{"compound": "Sr2TcO4", "space_group": "I4/mmm", "method": "r²SCAN", "cell parameter a [angstrom]": 3.850, "c-axis lattice parameter [angstrom]": 12.95, "density [g/cm3]": 5.835, "mean nearest-neighbour (NN) spacing [angstrom]": 2.124, "expt.": "a = 3.902, c = 12.72 Å (X-ray powder diffraction)"}
{"compound": "Rb2K2OI2", "space_group": "I4/mmm, no. 139", "system": "substitutional Te impurity at the I site, defect formation energy minimized over growth conditions", "method": "r2SCAN+rVV10 with HSE06 band edges", "remark": "further charges may be stable", "defect formation energy at mid-gap [eV]": 0.39}
{"compound": "HgI2 (001) [P42/nmc] on HfO2 (001) [P42/nmc]", "method": "r2SCAN+rVV10 with HSE06 band edges", "valence-band edge of HgI2 above that of HfO2 [eV]": 2.60, "conduction-band edge of HgI2 above that of HfO2 [eV]": -1.93}
{"compound": "CsC8", "space_group": "P6222", "method": "r²SCAN", "ε_2^inter(0.5 eV)": 14, "ε_2^inter(0.75 eV)": 9.8, "ε_2^inter(1 eV)": 3.0, "ε_2^inter(1.25 eV)": 1.5, "ε_2^inter(1.5 eV)": 1.1, "ε_2^inter(2 eV)": 0.53}
{"compound": "titanium monoantimonide (TiSb)", "space_group": "P213, no. 198", "method": "r²SCAN", "minimum titanium–antimony bond distance d_min [angstrom]": 2.79}
{"compound": "La3Ir2In3", "space_group": "C2/m", "method": "r²SCAN", "indium 5s occupation number per atom": 1.2, "centre of gravity of the occupied In 5s states with respect to the Fermi energy [eV]": -5.67, "indium 5p occupation number per atom": 2.0, "centre of gravity of the occupied In 5p states with respect to the Fermi energy [eV]": -2.13}
{"compound": "indium(III) fluoride (InF3)", "space_group": "C2/m, no. 12", "method": "DD-RSH-CAM with spin-orbit coupling", "theoretical bandgap [eV]": 10.64, "expt.": "InF3 (R-3c): band gap = 8.2 eV"}
{"compound": "ZnTi0.5Ge0.5O3", "space_group": "R-3", "system": "random alloy", "method": "r²SCAN", "alloy mixing energy E_mix [meV atom⁻¹]": 14.9, "Ω (regular solution model) [eV per shared site]": 0.298, "density [g/cm3]": 5.72, "relative volume of mixing ΔV_mix/V_Vegard [%]": 0.0}
{"compound": "C18H22N4O4", "space_group": "P-1, no. 2", "method": "r2SCAN+rVV10", "modulus of rigidity (G) [GPa]": 9.5, "E [GPa]": 24.6, "Poisson's ratio ν": 0.30, "density [g/cm3]": 1.44, "bulk modulus of elasticity [GPa]": 13.8, "universal elastic anisotropy (A_U)": 17}
{"compound": "Cd2UOsO8", "space_group": "Cmmm, no. 65", "method": "r²SCAN", "formation energy relative to the convex hull [meV atom⁻¹]": 45, "cohesion energy [eV atom⁻¹]": 5.08, "density [g/cm3]": 8.07, "E_form (SOC) [eV atom⁻¹]": -1.900}
{"compound": "hafnon (hafnium orthosilicate)", "system": "temperature: 300", "method": "Boltzmann equation in the hybrid HSE06", "HSE06-BTE ⟨κ_l⟩ at 300 K [W/m-K]": 19.92, "HSE06 lattice thermal conductivity along the least conductive direction at 300 K [W/m-K]": 18.8, "lattice thermal conductivity anisotropy ratio κ_max/κ_min at 300 K (BTE, HSE06)": 1.17, "average phonon broadening relative to mode frequency at 300 K from the BTE with the HSE06 hybrid functional [%]": 1.00, "expt.": "thermal conductivity = 11 W/(m K) (polycrystal, 295 K)"}
{"compound": "ScFe4Al", "space_group": "F-43m, no. 216", "system": "(110) slab, outermost layer a half layer of Fe, subsurface ScFe2Al", "method": "r²SCAN", "displacement of surface iron atoms away from the middle of the slab [angstrom]": -0.13}
{"compound": "Sc4Ge2Sb", "space_group": "I-42d, no. 122", "method": "r²SCAN", "minimum scandium–germanium bond distance d_min [angstrom]": 2.70, "minimum scandium–antimony bond distance d_min [angstrom]": 2.90}
{"compound": "CoCu5", "space_group": "Cmmm, no. 65", "system": "at p = 5 GPa", "method": "PBEsol", "electronic density of states near the Fermi level (within about 0.2 eV) [states/eV per atom]": 0.831, "DOS spin polarization near E_F [%]": -62.72, "Voigt–Reuss–Hill shear modulus [GPa]": 69.29, "VRH Young's modulus [GPa]": 186.2, "largest local magnetic moment (spin contribution) [μ_B]": 1.206, "ν_H": 0.344}
{"compound": "BaSrRh2Si2", "space_group": "P4mm, no. 99", "method": "r2SCAN+rVV10", "C11 [GPa]": 125, "C12 [GPa]": 45.4, "C13 [GPa]": 17.0, "C33 [GPa]": 30.6, "C44 [GPa]": 15.1, "C66 [GPa]": 69.7}
{"compound": "Hf2GaN", "space_group": "P63/mmc, no. 194", "method": "r²SCAN", "electron-phonon coupling strength": 0.39, "partial λ of the lowest three phonon branches relative to λ_tot [%]": 28, "SC transition temperature (Tc) [K]": 0.29, "anisotropic T_c [K]": 0.42, "superconducting transition temperature from the McMillan formula [K]": 0.32, "superconducting transition temperature from the Allen–Dynes formula [K]": 0.33}
{"compound": "Li2AgF6", "space_group": "P42/mnm", "method": "PBE0", "theoretical bandgap [eV]": 3.13}
{"compound": "La4BiSb2P", "space_group": "P2/m, no. 10", "method": "r2SCAN+rVV10", "minimum lanthanum–phosphorus bond distance d_min [angstrom]": 3.13, "minimum lanthanum–antimony bond distance d_min [angstrom]": 3.20, "minimum lanthanum–bismuth bond distance d_min [angstrom]": 3.24}
{"compound": "BaAl2Sb2O7", "space_group": "R32", "system": "(0001) surface", "method": "r²SCAN", "remark": "may be polar", "surface energy σ [J/m2]": 1.80}
{"compound": "Pd7Sn", "space_group": "Fm-3m, no. 225", "method": "r²SCAN", "ε_2^inter(3 eV)": 12, "ε_2^inter(5 eV)": 6.7}
{"compound": "RbCu2RhCl8", "space_group": "P-3, no. 147", "method": "r2SCAN+rVV10", "net magnetization [μ_B/atom]": 0.17}
{"compound": "Pb5Ge2Sn3", "space_group": "Imm2, no. 44", "method": "PBEsol", "V/N [Å³ per atom]": 35.4}
{"compound": "TlAgPuCl5", "space_group": "C2/c, no. 15", "method": "r2SCAN+U", "ΔE_f [eV atom⁻¹]": -1.65}
{"compound": "Cs3Ag2PuCl8", "space_group": "C2/m, no. 12", "method": "r2SCAN+rVV10", "magnetization [T]": 0.12}
{"compound": "K2NaTlZn6O8", "space_group": "P21, no. 4", "system": "temperature: 300", "method": "Boltzmann equation in r2SCAN", "κ_l,avg (300 K, phonon BTE, r2SCAN) [W/m-K]": 1.11, "smallest eigenvalue of the κ_L tensor at 300 K (r2SCAN-BTE) [W/m-K]": 0.83, "ratio of maximum to minimum directional lattice thermal conductivity at 300 K from the Boltzmann transport equation with the r2SCAN functional": 1.67, "r2SCAN average phonon linewidth-to-frequency ratio at 300 K [%]": 4.1, "off-diagonal share of κ_lat at 300 K with the r2SCAN meta-GGA [%]": 42}
{"compound": "CuMoO4", "space_group": "Cmcm", "method": "r²SCAN", "cell parameter a [angstrom]": 5.642, "unit-cell edge length b [angstrom]": 9.203, "c-axis lattice parameter [angstrom]": 5.901, "density [g/cm3]": 4.845, "mean nearest-neighbour (NN) spacing [angstrom]": 1.807}
{"compound": "C8H10K2N2Zn", "space_group": "C2/c", "system": "holes", "method": "r2SCAN + spin-orbit coupling", "absolute Seebeck coefficient S(T = 900 K) at doping level N = 1e+18 cm⁻³ [μV K⁻¹]": 736, "absolute Seebeck coefficient S(T = 900 K) at doping level N = 1e+19 cm⁻³ [μV K⁻¹]": 538, "absolute Seebeck coefficient S(T = 900 K) at doping level N = 1e+20 cm⁻³ [μV K⁻¹]": 339, "absolute Seebeck coefficient S(T = 900 K) at doping level N = 1e+21 cm⁻³ [μV K⁻¹]": 138}
{"compound": "MgCd3(SeO3)4", "space_group": "P-1, no. 2", "method": "HSE06", "theoretical direct gap E_g^dir [eV]": 5.38, "bandgap calculated with spin–orbit coupling (SOC) [eV]": 5.33}
{"compound": "SrB2PtO6", "space_group": "R-3", "system": "-2.4% biaxial strain in the (0001) plane", "method": "HSE06+BSE", "spectral position of the lowest-energy bright exciton [eV]": 3.795}
{"compound": "Ba3TlBr", "space_group": "P21/m, no. 11", "system": "T = 300 K", "method": "r2SCAN+rVV10", "upper cut-off frequency enclosing 50% of the integrated spectral thermal conductivity κ(ω) for 100 nm grains [1/cm]": 25, "upper cut-off frequency enclosing 90% of the integrated spectral thermal conductivity κ(ω) for 100 nm grains [1/cm]": 64}
{"compound": "ScAlCO", "space_group": "P63mc, no. 186", "method": "r²SCAN", "modulus of rigidity (G) [GPa]": 128, "E [GPa]": 312, "Poisson's ratio ν": 0.22, "density [g/cm3]": 3.58, "bulk modulus of elasticity [GPa]": 185, "universal elastic anisotropy (A_U)": 0.04}
{"compound": "Pt2Pd3", "space_group": "I4/mmm, no. 139", "system": "ε_biax = +0.5% in the (110) plane", "method": "PBEsol", "lowest optical phonon frequency at Γ (imaginary shown as negative) [1/cm]": 64.94}